Within HSE06+D3, ordered W0.5Mo0.5S2 (P-6m2, no. 187) is found to have a calculated VBM–CBM gap of 1.24 eV. Experiment gives W0.5Mo0.5S2 (alloy, P63/mmc) a band gap of 1.4 eV (photoluminescence at ambient conditions).